r²SCAN+rVV10 run on Cu3PtTe2I3 [P-3m1] finished: formation enthalpy = -0.27 eV/atom
DFT (PBEsol) run on NaN3 [R-3m], +1% uniaxial strain along [11-20] finished: volume = 14.6 Å3/atom
DFT (PBEsol) run on Ag2In2IClBr2 [P4mm] finished: CBM effective mass = 0.48 m0
DFT (r2SCAN) run on B₂Cd₇Ti₂ [P6̄m2, hexagonal] finished: volume = 17.5 Å3/atom
hybrid DFT (HSE06) run on KHCO₃ (potassium bicarbonate) [P1, triclinic] finished: calculated bandgap = 7.02 eV
PET-OMAD-S (machine-learned potential) run on beta-SrCN2 [R-3m], +0.8% biaxial strain in the (0001) plane finished: lattice thermal conductivity (κxx + κyy + κzz)/3 at room temperature = 8.659 W/m·K, lattice thermal conductivity perpendicular to the c axis at room temperature = 8.601 W/m·K, phonon thermal conductivity along the c-axis at room temperature = 8.774 W/m·K, orientation-averaged phonon thermal conductivity at room temperature for isotopically pure material = 8.693 W/m·K
DFT (r2SCAN) run on B₄Ga₃Li₃O₁₂ [I4̄3d, cubic] finished: formation enthalpy = -2.37 eV/atom
derived from r²SCAN+U and from harmonic phonons (PBEsol) run on MnNi₃O₆ [R3, rhombohedral] finished: harmonic volumetric specific heat at 298 K calculated with PBEsol = 3.29 MJ/(m³·K)
DFT (r2SCAN) run on La2V2O3S2 [I4/mmm] finished: magnetic moment per atom = 0.00 Bohr magnetons per atom
DFT (r2SCAN) run on Co₉Fe₂Ni₆Th₂ [R3̄m, rhombohedral] finished: theoretical density = 9.89 g/cm^3, E_compound − E_competing phases = 42 meV/atom, atomization energy per atom = 4.99 eV/atom, density of states at the Fermi level = 0.76 per eV per atom
DFT (PBEsol) run on TiNbRu2 [P4/mmm] finished: lowest ω_opt(Γ) (< 0 if imaginary) = 143.2 1/cm
r²SCAN+U run on CuLa₃O₆ [C2/m, monoclinic], spin polarisation off finished: theoretical density = 5.93 g/cm^3
r²SCAN+rVV10 run on BaY2IrPt [Pmmn] finished: theoretical density = 8.14 g/cm^3, atomization energy per atom = 5.72 eV/atom
r²SCANh run on Mg₄Se₅Zn [I4̄, tetragonal] finished: calculated smallest valence-to-conduction band separation at the same k-point = 3.59 eV, theoretical density = 3.63 g/cm^3, E_compound − E_competing phases = 12 meV/atom
DFT (PBEsol) run on C₂CaO₆Zn [R3̄, rhombohedral] finished: theoretical density = 3.517 g/cm^3, average nearest-neighbour interatomic distance = 1.478 angstrom, cell parameter a = 4.812 angstrom, cell length c = 15.93 angstrom, mean distance d_avg of the 6 nearest atoms from the Zn site = 2.100 angstrom; vs measured: density = 3.45 g/cm³ (minrecordite), a = 4.818, c = 16.029 Å (minrecordite)
r²SCAN+rVV10 with independent particles and HSE06's gap run on BaBr₂GeSr₂ [P3̄m1, trigonal] finished: ion-clamped dielectric constant within the independent-particle approximation (IPA) = 8.63, spread of the absorption onset energy E_onset between polarisations = 0.19 eV, theoretical maximum solar cell efficiency for a film 30 nm thick = 12.7 %, optical absorption coefficient α at 589 nm = 24.05 per μm
revPBE+D3 run on CaCdS2O8 [Amm2], (010) surface, 3.5 Å film finished: surface EA = 3.56 eV
r²SCAN+U fit to orders, Monte Carlo run on AsFeNiO₅ [C2/c, monoclinic], transition: Néel finished: T_N from exchange constants fitted to spin-configuration energies = 174 K
DFT (r2SCAN) run on CaPtSi [P2₁3, cubic] finished: theoretical density = 6.85 g/cm^3, E_compound − E_competing phases = -34 meV/atom, atomization energy per atom = 5.22 eV/atom, density of states at the Fermi level = 0.18 per eV per atom
DFT-LDA run on KBr [Pm-3m], at 8 GPa finished: static dielectric constant ε0 = 5.3; vs measured: KBr (NaCl structure, Fm-3m) at ambient pressure: static permittivity = 4.78
HSE06+D3 run on AsHg₃IO₄ [R3, rhombohedral] finished: calculated bandgap = 2.61 eV
DFT (PBEsol) run on CsCl-type YZn finished: cell parameter a = 3.522 angstrom, theoretical density = 5.866 g/cm^3, average nearest-neighbour interatomic distance = 3.050 angstrom; vs measured: a = 3.577 Å (CsCl type, 298 K)
DFT (PBEsol) run on bcc tantalum, +3% (001) biaxial strain, out-of-plane dimension fixed finished: average nearest-neighbour interatomic distance = 2.900 angstrom, shortest Ta–neighbor distance in the first coordination shell = 2.900 angstrom, longest center-to-vertex distance in the Ta coordination polyhedron = 2.900 angstrom
DFT-LDA run on CuZn2O3 [I4/mmm] finished: magnetic moment per atom = 0.00 Bohr magnetons per atom
r²SCAN0 run on Cs₂F₆HeSi [P3̄m1, trigonal] finished: formation enthalpy = -3.12 eV/atom
HSE06+D3 run on AgBaTe₃Y [Cmcm, orthorhombic] finished: volume = 30.3 Å3/atom; vs measured: volume = 31.42 Å³/atom (diffraction)
DFT (PBEsol) run on KNaTe [P4/nmm, tetragonal] finished: isotropic shear modulus μ (Hill approximation) = 9.80 GPa, E_VRH = 24.86 GPa, second-order elastic constant C11 = 33.23 GPa, second-order elastic constant C12 = 6.31 GPa, second-order elastic constant C13 = 13.17 GPa
r²SCAN+rVV10 with independent particles and HSE06's gap, where absorption reaches 1 per μm run on Ga₂InSe₃ [Cmcm, orthorhombic] finished: absorption onset (α = 1 μm⁻¹) = 1.73 eV
r²SCAN+U run on BeCoO₄Si [I2₁2₁2₁, orthorhombic] finished: formation enthalpy = -2.51 eV/atom
DFT (PBEsol) run on InGaN2 [P-4m2], +3.6% shear strain between [110] and [001] finished: lowest ω_opt(Γ) (< 0 if imaginary) = 145.9 1/cm
DFT (r2SCAN) run on Na₃Nb₂O₁₄P₃ [Cc, monoclinic] finished: magnetic moment per atom = 0.00 Bohr magnetons per atom
DFT (r2SCAN) run on AsRhSc [P6̄2m, hexagonal] finished: magnetic moment per atom = 0.00 Bohr magnetons per atom